Calculated properties

At the DFT (r2SCAN) level, sanmartinite (zinc tungstate) (-2.4% uniaxial strain along [001]) (remark: without LO-TO splitting) shows a maximum zone-center phonon frequency (no LO-TO splitting) of 903 cm^-1. As measured, unstrained ZnWO4 (wolframite, monoclinic, P2/c) has a highest zone-centre phonon of 908 cm⁻¹ (powder, 300 K, Raman scattering).

At the r2SCAN+U level, Cr3B7O13F (F-43c) (remark: has imaginary modes; without LO-TO splitting) shows a maximum zone-center phonon frequency (no LO-TO splitting) of 1263 cm^-1.